{"compound": "monoclinic TaF5", "space_group": "#12", "method": "HSE06", "volume [Å³/atom]": 18.6}
{"compound": "tetragonal In4P3Bi", "space_group": "#121", "method": "PET-OMAD-S (machine-learned potential)", "volume [Å³/atom]": 28.0}
{"compound": "rock-salt MnTe", "space_group": "Fm-3m", "method": "r2SCAN+rVV10", "volume [Å³/atom]": 24.3, "measured": "volume = 26.73 Å³/atom (diffraction)"}
{"compound": "tetragonal B2AsN", "space_group": "#115", "method": "PBEsol", "volume [Å³/atom]": 9.4}
{"compound": "orthorhombic YF3", "space_group": "#63", "method": "r2SCAN", "volume [Å³/atom]": 12.0, "measured": "YF3 (Pnma): volume = 11.95 Å³/atom (diffraction)"}
{"compound": "GaAlPSb", "space_group": "Pmm2", "system": "-1.2% uniaxial strain along [010]", "method": "PET-OMat-S (machine-learned potential)", "volume [Å³/atom]": 25.0}
{"compound": "orthorhombic Ta3SiB5", "space_group": "#63", "method": "PBE", "volume [Å³/atom]": 10.1}
{"compound": "rhombohedral BAsO3", "space_group": "#161", "method": "r2SCAN", "volume [Å³/atom]": 13.8}
{"compound": "monoclinic Cs5GdO4", "space_group": "#11", "method": "r2SCAN", "volume [Å³/atom]": 28.9}
{"compound": "calcite-type AlBO3", "space_group": "R-3c", "method": "PBE", "volume [Å³/atom]": 8.2, "measured": "volume = 7.91 Å³/atom (diffraction)"}
{"compound": "trigonal KNaZn2P2", "space_group": "#164", "method": "r2SCAN", "volume [Å³/atom]": 21.9}
{"compound": "B2 LuHg", "method": "optB88-vdW", "volume [Å³/atom]": 23.1, "measured": "volume = 23.46 Å³/atom (diffraction)"}
{"compound": "monoclinic Mg2AlV2O6", "space_group": "#12", "method": "r2SCAN+rVV10", "volume [Å³/atom]": 9.6}
{"compound": "rhombohedral Sn2TeI2", "space_group": "#166", "method": "HSE06+D3", "volume [Å³/atom]": 35.5}
{"compound": "cubic ScHfOs2", "space_group": "#225", "method": "PBEsol", "volume [Å³/atom]": 16.4}
{"compound": "AlB2-type HfB2", "space_group": "P6/mmm", "system": "at 2.5 GPa", "method": "r2SCAN", "volume [Å³/atom]": 9.8, "measured": "HfB2 (P6/mmm) at ambient pressure: volume = 9.90 Å³/atom (diffraction)"}
{"compound": "tetragonal Na2ICl", "space_group": "#123", "method": "PBEsol", "volume [Å³/atom]": 28.2}
{"compound": "BN", "space_group": "P-6m2", "method": "LDA", "volume [Å³/atom]": 8.6, "measured": "BN (F-43m): volume = 5.91 Å³/atom (diffraction)"}
{"compound": "cubic Zr3TiN4", "space_group": "#221", "method": "PET-OMat-S (machine-learned potential)", "volume [Å³/atom]": 11.6}
{"compound": "trigonal CaMg5SbAs3", "space_group": "#156", "method": "r2SCAN", "volume [Å³/atom]": 23.5}
{"compound": "orthorhombic BaRu3Sn6", "space_group": "#63", "method": "r2SCAN", "volume [Å³/atom]": 23.9}
{"compound": "orthorhombic TlGaO2", "space_group": "#46", "method": "r2SCAN", "volume [Å³/atom]": 15.7}
{"compound": "trigonal InAl2N3", "space_group": "#156", "system": "+1.5% biaxial strain in the (0001) plane", "method": "PBEsol", "volume [Å³/atom]": 12.3}
{"compound": "tetragonal BaYMn2O5", "space_group": "#123", "method": "r2SCAN", "volume [Å³/atom]": 12.8, "measured": "BaYMn2O5 (P4/nmm): volume = 13.08 Å³/atom (diffraction)"}